| formula | space group | system | functional | calculated minimum direct band gap [eV] | experiment |
|---|---|---|---|---|---|
| KO3Br | R3m | - | DFT (PBE) | 3.839 | - |
| wurtzite CdSe | P63mc | - | HSE06 hybrid DFT | 1.228 | band gap = 1.8 eV (hexagonal) |
| GeN4Si2(010) slab | #11 | 6.0 Å film | HSE06@PBE | 2.791 | - |
| AlAs (aluminum arsenide) | - | +1.6% biaxial strain in the (111) plane, other dimensions held | GW (G₀W₀@PBE) | 2.564 | unstrained AlAs (F-43m): smallest direct gap = 3.1 eV |
| MgO (magnesium oxide) | - | - | DFT (PBE) | 4.490 | band gap = 7.8 eV |
| S3TeZn4 | #156 | - | HSE06 hybrid DFT | 0.992 | - |
| cubic perovskite strontium titanate | - | +1.6% uniaxial strain along [111] | GW (G₀W₀@PBE) | 3.555 | unstrained SrTiO3 (perovskite, Pm-3m): smallest direct gap = 3.75 eV (ellipsometry) |
| tetragonal PbTiO3 | P4mm | -3% biaxial strain in the (001) plane | HSE06 hybrid DFT | 3.796 | - |
| C2HfSi | #186 | +1.5% biaxial strain in the (0001) plane, other dimensions held | HSE06@PBE | 1.953 | - |
| I2SSb2Se | #31 | +5.4% shear strain between [100] and [001] | HSE06@PBE | 2.108 | - |
| cubic strontium chloride | - | - | GW (G₀W₀@PBE) | 8.103 | band gap = 7.5 eV (Cl K and L2) |
| w-BN | P63mc | +2% biaxial strain in the (10-10) plane | non-SCC DFTB (tight binding) | 8.149 | BN (hexagonal layered, P63/mmc): smallest direct gap = 6.36 eV (film, 300 K, photocurrent excitation spectroscopy) |